Simulation summary

When CrSb (P63/mmc) is measured, the resistivity is 57 μΩ cm (300 K). NiAs-type chromium antimonide (P6₃/mmc) was studied in PBEsol, where its bulk resistivity at room temperature equals 35.0 micro-ohm cm. hexagonal iridium copper zinc silicide (IrCuZn₄Si₂) (P6̄m2) was studied in PBEsol (remark: doubtful), where its bulk resistivity at room temperature equals 23.1 micro-ohm cm. vasilite (Pd₁₆S₇) was studied in r2SCAN, where its bulk resistivity at room temperature equals 190.0 micro-ohm cm. Within PBEsol, trigonal strontium lanthanum copper arsenide (SrLaCu₂As₂) (P3̄m1) is found to have a bulk resistivity at room temperature of 54.9 micro-ohm cm. Within PBEsol, hexagonal TaB₄ (tantalum tetraboride) (P6₃/mmc) is found to have a bulk resistivity at room temperature of 13.1 micro-ohm cm. Within r2SCAN, cubic Er-Ga compound ErGa₃ (Pm3̄m) is found to have a bulk resistivity at room temperature of 15.0 micro-ohm cm. Ta5ZrCN2 (P3m1) was studied in r2SCAN, where its bulk resistivity at room temperature equals 20.9 micro-ohm cm. antiperovskite Sc₃InN was studied in r2SCAN, where its bulk resistivity at room temperature equals 22.0 micro-ohm cm. orthorhombic Pt-Au-Cu-Sn compound Pt₄AuCuSn₂ (Amm2) (on the lattice of Ni4AuCuSn2) was studied in r2SCAN, where its bulk resistivity at room temperature equals 10.2 micro-ohm cm. tetragonal V-Pt-Ga compound V₂PtGa (P4/mmm) was studied in PBEsol, where its bulk resistivity at room temperature equals 28.0 micro-ohm cm. Within r2SCAN, rhombohedral Hf-V-Co compound Hf₂V₃Co (R3̄m) is found to have a bulk resistivity at room temperature of 35.0 micro-ohm cm. Within PBEsol, IrPdSi (F-43m) is found to have a bulk resistivity at room temperature of 3.5 micro-ohm cm. tetragonal yttrium cobalt aluminum germanide (Y₂CoAl₄Ge₂) (I4/mmm) was studied in r2SCAN, where its bulk resistivity at room temperature equals 21.0 micro-ohm cm. trigonal ordered Zr₀.₅Ti₁.₅NS (P3m1) was studied in PBEsol, where its bulk resistivity at room temperature equals 19.6 micro-ohm cm. Within r2SCAN, cubic gold titanium telluride (Au₃TiTe₄) (P4̄3m) is found to have a bulk resistivity at room temperature of 150.0 micro-ohm cm. tetragonal Ir-Rh compound IrRh₃ (P4/mmm) was studied in PBEsol, where its bulk resistivity at room temperature equals 5.3 micro-ohm cm. Within r2SCAN, Ti2MoSi6 (C222) is found to have a bulk resistivity at room temperature of 17.2 micro-ohm cm. Within r2SCAN, monoclinic lanthanum ruthenium silicide (LaRuSi₂) (P2₁/m) is found to have a bulk resistivity at room temperature of 43.0 micro-ohm cm. Within r2SCAN, Ho2Pd2Pb (P4/mbm) is found to have a bulk resistivity at room temperature of 27.0 micro-ohm cm. trigonal lanthanum indium nitride (La₉In₃N₂) (P3̄m1) was studied in PBEsol, where its bulk resistivity at room temperature equals 61.0 micro-ohm cm. Within r2SCAN, PrB2C2 (P4/mbm) is found to have a bulk resistivity at room temperature of 16.0 micro-ohm cm. Within r2SCAN, trigonal Ni-In compound Ni₂In₃ (P3̄m1) is found to have a bulk resistivity at room temperature of 7.2 micro-ohm cm. Within r2SCAN, orthorhombic lutetium nickel silicide (LuNiSi₂) (Cmcm) is found to have a bulk resistivity at room temperature of 18.0 micro-ohm cm. tetragonal barium palladium phosphide (BaPd₂P₄) (I4/mmm) was studied in r2SCAN, where its bulk resistivity at room temperature equals 48.0 micro-ohm cm. monoclinic W-Ag compound W₇Ag (C2/m) was studied in r2SCAN, where its bulk resistivity at room temperature equals 18.5 micro-ohm cm. Within r2SCAN, cubic W-Nb compound WNb (Fd3̄m) is found to have a bulk resistivity at room temperature of 6.0 micro-ohm cm. trigonal vanadium tin oxide (V₆Sn₂O) (P3̄m1) was studied in r2SCAN, where its bulk resistivity at room temperature equals 75.9 micro-ohm cm. Within PBEsol, monoclinic Ag-Pt-Cu-Al compound Ag₂PtCuAl₂ (C2) (remark: doubtful: the cells may differ in a second way, such as a distortion that only some of them made, so their differences needn't come from the stated change) is found to have a bulk resistivity at room temperature of 16.6 micro-ohm cm. ZrAuAl5 (P4/mmm) was studied in PBEsol, where its bulk resistivity at room temperature equals 41.8 micro-ohm cm. Within r2SCAN, hexagonal Tb-Cd compound TbCd₃ (P6₃/mmc) is found to have a bulk resistivity at room temperature of 28.0 micro-ohm cm. orthorhombic tantalum molybdenum nitride (TaMo₄N₅) (Amm2) was studied in PBEsol, where its bulk resistivity at room temperature equals 36.8 micro-ohm cm. WRu2Ag (Ama2) was studied in PBEsol, where its bulk resistivity at room temperature equals 39.2 micro-ohm cm.